Simulation summary

Formula & Space group & Case & Functional & Calculated electronic band gap [eV] & lab value \\
\hline
ordered Sr$_{0.5}$Ca$_{0.5}$O$_2$ & C2, No. 5 & - & DD-RSH-CAM with spin-orbit coupling & 7.53 & - \\
Rb2HfSeS2 & Cmcm & - & HSE06 & 2.61 & - \\
V$_3$WAl$_2$C$_2$ & P3m1, No. 156 & - & r2SCAN+SOC & 0.00 & - \\
La3AgSn2 & Pnma & - & r2SCAN & 0.00 & - \\
cubic boron nitride & - & - & GW (G₀W₀@r2SCAN) & 6.61 & band gap = 6.4 eV (cubic) \\
ordered Na$_{1.5}$Li$_{0.5}$Se & P$\bar{4}$m2, No. 115 & - & LDA & 2.26 & - \\
Sr$_3$Y$_4$O$_9$ & R3, No. 146 & - & HSE06 & 5.01 & - \\
coronene (C$_{24}$H$_{12}$) & - & at 3 GPa & HSE06+D3(BJ) & 2.75 & C24H12 (P21/c): optical gap = 2.8 eV (film, 100 nm, electron energy-loss spectroscopy) \\